| crystal | symmetry | case | method | result | measured |
|---|---|---|---|---|---|
| rhombohedral MgHgO2 | R-3m | - | r2SCAN | crystallographic density Dx 8.00 g/cc; cohesive energy 3.65 eV per atom | - |
| orthorhombic Ti3MoIr | Cmcm | - | r2SCAN | modulus of rigidity (G) 87.0 GPa; elastic modulus 225 GPa; Poisson's ratio 0.29; crystallographic density Dx 9.19 g/cc; bulk modulus (K) 178 GPa; universal anisotropy index A^U 0.27 | - |
| tetragonal Ir3ZnGa2 | P4/mmm | - | r2SCAN | unscreened plasma frequency 5.77 eV; root mean square (RMS) electron velocity on the Fermi surface 10.2 ×10⁵ m/s; bulk resistivity × electron mean free path 15.6 ×10⁻¹⁶ Ω m²; lowest Drude plasma frequency 5.15 eV; maximum Drude plasma frequency 6.05 eV; resistivity–mean free path product along the best axis 14.0 ×10⁻¹⁶ Ω m² | - |
| cubic Bi4Ti3O12 | I-43d | - | HSE06 | calculated smallest valence-to-conduction band separation at the same k-point 5.16 eV; calculated E_gap with SO coupling 4.35 eV | Bi4Ti3O12 (orthorhombic layered perovskite (Aurivillius), Aea2): band gap = 3.33 eV (powder, UV-vis diffuse reflectance spectroscopy) |
| Cs4CaPb3F12 | Im-3m | - | r2SCAN | electron DOS effective mass 1.3 m_e; effective density of states at the conduction band edge at 300 K 3.5e+19 per cm³; spacing of the two lowest CBs 0.00 eV; hole eff. mass 0.61 m_e; hole DOS mass mdh 0.58 m_e; valence band effective density of states Nv at 300 K 1.1e+19 per cm³ | - |
| monoclinic LiBeN | P21/c | Li on the Be site (Li_Be) | HSE06 | (1+/0) CTL above the VBM 0.37 eV; donor ionization energy (1+/0) 3.53 eV; acceptor ionization energy (0/1-) 0.91 eV; (0/1-) CTL below the CBM 2.99 eV | - |
| Ti2NbGe2 | P4/mbm | - | r2SCAN | elastic constant C11 297 GPa; elastic constant C12 113 GPa; elastic constant C13 100 GPa; elastic constant C33 208 GPa; elastic constant C44 105 GPa; elastic constant C66 97.0 GPa | - |
| zircon ScVO4 | - | mobile electrons | HSE06+SOC | (S²σ/τ)_max at T = 300 K 4.3 ×10¹⁰ W/(m K² s); (S²σ/τ)_max at T = 600 K 12 ×10¹⁰ W/(m K² s); (S²σ/τ)_max at T = 900 K 21 ×10¹⁰ W/(m K² s) | - |